First-principles data

When Ni2ZnSn [Fm-3m] is calculated with r²SCAN, the energy above hull is 74 meV/atom, the cohesive energy is 3.67 eV/atom, the states at Fermi level is 0.42 per eV per atom, the unenhanced Sommerfeld coefficient is 3.96 mJ/(mol K²), the density is 9.33 g/cm³ and the formation energy with spin-orbit coupling is -0.158 eV/atom.
When Ti₆O [P3̄1m] (uniaxially strained by +3.6% along [0001], zero transverse strain) is calculated with PBEsol+DMFT, the electronic heat capacity coefficient γ is 15.743 mJ/(mol K²).
We ran r²SCAN on NiIrB [Fdd2] and found that its energy above hull is 24 meV/atom, its cohesive energy is 6.21 eV/atom, its states at Fermi level is 0.57 per eV per atom, its unenhanced Sommerfeld coefficient is 4.05 mJ/(mol K²), its density is 13.02 g/cm³ and its formation energy with spin-orbit coupling is -0.212 eV/atom.
When TlCuHg₂F₈ [P1̄] is calculated with r²SCAN, the energy above hull is 61 meV/atom, the cohesive energy is 2.87 eV/atom, the states at Fermi level is 0.05 per eV per atom, the unenhanced Sommerfeld coefficient is 1.3 mJ/(mol K²), the density is 8.04 g/cm³ and the formation energy with spin-orbit coupling is -1.688 eV/atom.
We ran PBEsol+DMFT on RuO₂ [P4₂/mnm] (applied [100]–[001] shear of +2.25%) and found that its electronic heat capacity coefficient γ is 14.094 mJ/(mol K²). As measured, RuO2 (P42/mnm) has a Sommerfeld coefficient of 5.13 mJ/(mol K²) (from 1.1 to 10 K, from the heat capacity, on a single crystal).
When ScO [Pmmn] is calculated with r²SCAN, the energy above hull is 76 meV/atom, the cohesive energy is 6.57 eV/atom, the states at Fermi level is 0.21 per eV per atom, the unenhanced Sommerfeld coefficient is 0.98 mJ/(mol K²) and the density is 3.52 g/cm³.
We ran PBEsol+DMFT on the (112̄0) surface plane of V₂ZnN [R3̄m] (5.7-Å-thick slab) and found that its electronic heat capacity coefficient γ is 12.172 mJ/(mol K²).
When Y₄NiZn₃ [P4/mmm] is calculated with r²SCAN, the energy above hull is 15 meV/atom, the cohesive energy is 3.56 eV/atom, the states at Fermi level is 0.75 per eV per atom, the unenhanced Sommerfeld coefficient is 14.16 mJ/(mol K²) and the density is 5.84 g/cm³.
When Mg₂TiRh₄Ga [P4/mmm] is calculated with r²SCAN, the energy above hull is 0.0 meV/atom, the cohesive energy is 4.88 eV/atom, the states at Fermi level is 0.23 per eV per atom, the unenhanced Sommerfeld coefficient is 4.32 mJ/(mol K²) and the density is 8.47 g/cm³.
We ran PBEsol on Ag₂GaAlS₄ [I4̄] and found that its lowest optical phonon at the zone centre (negative if imaginary) is 34.55 cm⁻¹, its mean electronic relative permittivity is 6.721, its mean linear thermal expansion coefficient at 300 K is 4.897 10⁻⁶/K, its mean Grüneisen parameter at 300 K is 0.606, its heat capacity at constant pressure at 300 K is 179.12 J/(mol K) and its entropy at 298.15 K is 258.72 J/(mol K).
When L12 CoPt₃ is calculated with r²SCAN, the isochoric heat capacity (50 K) is 36.0 J/(mol K), the isochoric heat capacity (100 K) is 72.4 J/(mol K), the isochoric heat capacity (200 K) is 91.6 J/(mol K), the isochoric heat capacity (298 K) is 96.0 J/(mol K), the isochoric heat capacity (600 K) is 98.8 J/(mol K) and the isochoric heat capacity (1000 K) is 99.6 J/(mol K).
When Mg2RhAl3 [P63/mmc] is calculated with r²SCAN, the energy above hull is 3 meV/atom, the cohesive energy is 3.74 eV/atom, the states at Fermi level is 0.39 per eV per atom, the unenhanced Sommerfeld coefficient is 5.52 mJ/(mol K²) and the density is 3.86 g/cm³.
We ran r²SCAN on Sc3Ni2IrSn3 [P-62m] and found that its energy above hull is 41 meV/atom, its cohesive energy is 4.95 eV/atom, its states at Fermi level is 0.41 per eV per atom, its unenhanced Sommerfeld coefficient is 8.73 mJ/(mol K²), its density is 8.10 g/cm³ and its formation energy with spin-orbit coupling is -0.693 eV/atom.
We ran PET-OMAD-S (machine-learned potential) on MgHf₃N [Pm3̄m] and found that its lowest optical phonon at the zone centre (negative if imaginary) is 130.2 cm⁻¹, its mean linear thermal expansion coefficient at 300 K is 7.536 10⁻⁶/K, its mean Grüneisen parameter at 300 K is 1.426, its heat capacity at constant pressure at 300 K is 111.15 J/(mol K) and its entropy at 298.15 K is 157.85 J/(mol K).
When Y2Co5Ga2 [R-3m] is calculated with r²SCAN, the energy above hull is 83 meV/atom, the cohesive energy is 4.43 eV/atom, the states at Fermi level is 0.60 per eV per atom, the unenhanced Sommerfeld coefficient is 12.69 mJ/(mol K²) and the density is 7.51 g/cm³.
We ran r²SCAN on Sc₃Ir₅B₂ [P4/mbm] and found that its energy above hull is 0.0 meV/atom, its cohesive energy is 6.97 eV/atom, its states at Fermi level is 0.14 per eV per atom, its unenhanced Sommerfeld coefficient is 3.3 mJ/(mol K²), its density is 13.29 g/cm³ and its formation energy with spin-orbit coupling is -0.942 eV/atom.
We ran r²SCAN on Ni3In [P63/mmc] and found that its energy above hull is 51 meV/atom, its states at Fermi level is 0.65 per eV per atom, its unenhanced Sommerfeld coefficient is 6.12 mJ/(mol K²) and its density is 9.52 g/cm³. Experiment gives it a Sommerfeld coefficient of 51.6 mJ/(mol K²) (with the phonons' share taken from Ni₃Sn, at a low temperature, from the heat capacity, on a sintered polycrystal).
We ran r²SCAN on CuGaGeS₄ [I4̄] and found that its isochoric heat capacity (50 K) is 39.2 J/(mol K), its isochoric heat capacity (100 K) is 86.1 J/(mol K), its isochoric heat capacity (200 K) is 137.2 J/(mol K), its isochoric heat capacity (298 K) is 155.4 J/(mol K), its isochoric heat capacity (600 K) is 169.4 J/(mol K) and its isochoric heat capacity (1000 K) is 172.9 J/(mol K).
We ran r²SCAN on Sr2AuZn2 [Amm2] and found that its energy above hull is 69 meV/atom, its cohesive energy is 2.40 eV/atom, its states at Fermi level is 0.68 per eV per atom, its unenhanced Sommerfeld coefficient is 8.00 mJ/(mol K²), its density is 6.25 g/cm³ and its formation energy with spin-orbit coupling is -0.413 eV/atom.
When Hf2ZrN [Cmmm] is calculated with r²SCAN, the vibrational entropy (50 K) is 10.0 J/(mol K), the vibrational entropy (100 K) is 37.2 J/(mol K), the vibrational entropy (200 K) is 83.2 J/(mol K), the vibrational entropy (298 K) is 116.4 J/(mol K), the vibrational entropy (600 K) is 180.8 J/(mol K) and the vibrational entropy (1000 K) is 230.8 J/(mol K).
We ran r2SCAN+rVV10 on Sr2LaAl2Sb4 [C2/m] and found that its energy above hull is 99 meV/atom, its cohesive energy is 3.83 eV/atom, its states at Fermi level is 0.40 per eV per atom, its unenhanced Sommerfeld coefficient is 8.46 mJ/(mol K²), its density is 5.10 g/cm³ and its formation energy with spin-orbit coupling is -0.852 eV/atom.
We ran PBEsol+DMFT on Ti₄ZnPt [Cmmm] and found that its electronic heat capacity coefficient γ is 12.720 mJ/(mol K²).
When W₃Ru₃AgAl [Pmm2] is calculated with PBEsol+DMFT, the electronic heat capacity coefficient γ is 24.104 mJ/(mol K²).
When ScPtIn [Pnma] is calculated with r²SCAN, the energy above hull is 36 meV/atom, the cohesive energy is 5.03 eV/atom, the states at Fermi level is 0.50 per eV per atom, the unenhanced Sommerfeld coefficient is 3.51 mJ/(mol K²), the density is 9.94 g/cm³ and the formation energy with spin-orbit coupling is -0.981 eV/atom.
When Sc₆Sn₂N [Fm3̄m] is calculated with PBEsol, the lowest optical phonon at the zone centre (negative if imaginary) is 104.3 cm⁻¹, the mean linear thermal expansion coefficient at 300 K is 10.86 10⁻⁶/K, the mean Grüneisen parameter at 300 K is 1.415, the heat capacity at constant pressure at 300 K is 214.92 J/(mol K) and the entropy at 298.15 K is 277.56 J/(mol K).
When SrBeBiH [R-3m] is calculated with r2SCAN, harmonic, the ratio of the lowest phonon gap's upper edge to its lower (1 if there is no gap) by r2SCAN is 2.37, the zero-point energy by r2SCAN is 78.1 meV per atom and the vibrational entropy at 298 K by r2SCAN is 109.2 J/(mol K).
When MoFeNiIr [I4̄m2] is calculated with r²SCAN, the energy above hull is 87 meV/atom, the cohesive energy is 5.65 eV/atom, the states at Fermi level is 0.56 per eV per atom, the unenhanced Sommerfeld coefficient is 5.28 mJ/(mol K²), the density is 12.84 g/cm³ and the formation energy with spin-orbit coupling is -0.136 eV/atom.
We ran PBEsol+DMFT on Ti4ZnCoN2 [Amm2] and found that its electronic heat capacity coefficient γ is 16.848 mJ/(mol K²).
When MgZrFe₄ [F4̄3m] is calculated with PBEsol+DMFT, the electronic heat capacity coefficient γ is 102.42 mJ/(mol K²).
When Cu₂CdSnSeS₃ [Cm] is calculated with r²SCAN, the isochoric heat capacity (50 K) is 68.0 J/(mol K), the isochoric heat capacity (100 K) is 124.0 J/(mol K), the isochoric heat capacity (200 K) is 171.2 J/(mol K), the isochoric heat capacity (298 K) is 185.6 J/(mol K), the isochoric heat capacity (600 K) is 196.0 J/(mol K) and the isochoric heat capacity (1000 K) is 198.4 J/(mol K).
We ran r²SCAN on Al₂SiSe [I4̄2d] and found that its lowest optical phonon at the zone centre (negative if imaginary) is 103.1 cm⁻¹, its mean linear thermal expansion coefficient at 300 K is 4.894 10⁻⁶/K, its mean Grüneisen parameter at 300 K is 0.628, its heat capacity at constant pressure at 300 K is 86.96 J/(mol K) and its entropy at 298.15 K is 105.00 J/(mol K).
When a-Fe₇₀Mo₁₂B₁₈ is calculated with r²SCAN (remark: a learned potential made the glass), the vibrational entropy at 300 K is 3.04 k_B per atom and the zero-point energy is 47.4 meV/atom.